First-principles data

formula	symmetry	system	measured	functional	remark	result
LiCu3 intermetallic	Pm-3m	+1.2% shear strain between [110] and [001]	-	r²SCAN	without LO-TO splitting	ω_max(Γ) 435 cm⁻¹
B20 RuGe	P213	Al on Ge's site	-	DD-RSH-CAM	-	transition level ε(0/1-) measured from the VBM 0.00 eV; transition level ε(0/1-) measured down from the CBM 0.35 eV
barium rhodium germanide BaRh4Ge6	I-42m	-	-	r²SCAN	-	product of resistivity and electron mean free path along the least favourable axis 142 ×10⁻¹⁶ Ω m²
Cr4GaAl	P4/mmm	-	-	r²SCAN	-	shear elastic modulus 108 GPa; Young's modulus (Y) 242 GPa; Poisson ratio (ν) 0.12; density ρ 6.29 g cm⁻³; incompressibility K 105 GPa; elastic anisotropy index Aᵁ 0.41
ZrSeI	Pmmn	-	-	r2SCAN+rVV10	-	average Zr Bader charge 1.79 e; average Se Bader charge -1.22 e; average I Bader charge -0.56 e
tantalum molybdenum telluride Ta2MoTe6	C2/m	-	-	r2SCAN+rVV10	-	formation energy -0.37 eV/atom
L21 Pd2ZrIn	-	-	a = 6.569 Å (polycrystal, 295 K, powder X-ray diffraction)	revTPSS	-	a-axis lattice constant 6.537 Å
I4/mmm RbAgO (101)/C2/c Nb2O5 (100)	-	-	-	r2SCAN+rVV10	-	separation work 0.35 J m-2; minimum distance across the interface d_min 2.80 Å; interface dipole potential -2.20 eV
La2O2Se	P-3m1	N on O's site	-	HSE06	-	transition level ε(0/1-) measured from the VBM 0.73 eV; transition level ε(0/1-) measured down from the CBM 2.65 eV
SrO4Cl2	Ccce	-	-	rVV10	without LO-TO splitting	ω_max(Γ) 780 cm⁻¹
Ca2Pt3Al9	Cmcm	-	-	r²SCAN	-	unscreened free-electron (Drude) plasma energy 3.12 eV; smallest principal Drude plasma energy ħω_p 2.14 eV; lowest plasmon frequency 16.72 eV; absorptance averaged over the solar spectrum in the opaque limit 50 %; VLT (10 nm film) 16 %; width of the energy range where the principal components of Re ε differ in sign 0.00 eV
Ni3AlO6	R3	-	-	r²SCAN	-	average volume per atom 8.9 Å³ per atom